Simulation summary

According to DFT (r2SCAN), tetragonal ScRu2Ga (space group P4/mmm, No. 123) has a Ru quadrupolar coupling constant C_Q (absolute value) of 43.0 MHz, a highest Ru NQR frequency of 12.9 MHz, a V_zz at the Ga nucleus of 3.77 ×10²¹ V/m², an EFG asymmetry (Ga) of 0.00, a Ga quadrupolar coupling constant C_Q (absolute value) of 15.6 MHz and a highest Ga NQR frequency of 7.79 MHz.

At the DFT (r2SCAN) level, the (100) surface of Rh2P (space group Fm-3m) (ending in P over 2 Rh) shows a vacuum work function of 4.84 eV.

According to a hybrid's calculation of manganese's light (HSE06 ΔSCF on r2SCAN+U's structure, scaled to measurement), orthorhombic Mg2CdSeS2 (space group Cmc2_1, No. 36) has a photon energy of Mn(II) emission of 2.235 eV.

At the hybrid DFT (HSE06) level, trigonal ErLu2N3 (space group P-3m1, No. 164) (remark: 4f levels left out) shows a computed minimum direct band gap of 1.54 eV.

At the PET-OMat-S (machine-learned potential) level, tetragonal MnFeNi6 (space group P4/mmm, No. 123) shows an enthalpy of formation of -0.11 eV atom⁻¹.

At the r2SCAN+rVV10 level, Ag(111) on Nb-ended Nb2AlC(0001) (211 MAX structure) shows an ideal work of separation (W_sep) of 3.25 J m⁻², an interfacial work of adhesion (bounded above by 2γ of the metal) of 2.48 J m⁻², a contact angle θ of 0 ° and an equilibrium interface separation d_eq of 2.49 Å.

According to r2SCAN+rVV10, a film of V3Ge (110) on AlInP2 (100) [zincblende (110)] (remark: this method failed a lab check: work of separation) has a separation work of 3.76 J m⁻².

At the DFT (r2SCAN) level, tetragonal YPd14Au (space group P4/mmm, No. 123) shows an interband ε_2 at 0.5 eV of 96, an interband ε_2 at 0.75 eV of 65, an interband ε_2 at 1 eV of 46, an interband ε_2 at 1.25 eV of 37, an interband ε_2 at 1.5 eV of 30 and an interband ε_2 at 2 eV of 17.

At the DFT-PBEsol level, zinc blende AlN (temperature: 300, grain: 20) shows a PBEsol phonon thermal conductivity in the c direction at 300 K from the Boltzmann transport equation of 288.79 W m-1 K-1. As measured, AlN (wurtzite, P63mc) has a thermal conductivity of 180 W/(m K) (ceramic).

At the r2SCAN+SOC level, the (110) surface of Sc2RhPd (space group P4/mmm) (6.8 Å film) (remark: doubtful: it includes the strain energy of another functional's geometry) shows a surface energy per unit area of 1.46 J m⁻².

According to r2SCAN+U, tetragonal BaSr3Mo4O12 (space group P4/nmm, No. 129) has a ΔE_hull of 21 meV per atom and a ρ of 6.15 g/cm^3.

According to r2SCAN+U, at the ground state's structure, monoclinic Ba2Si3O8 (space group P2_1, No. 4) has a predicted Ce³⁺ 5d level position below the host CBM of 1.07 eV.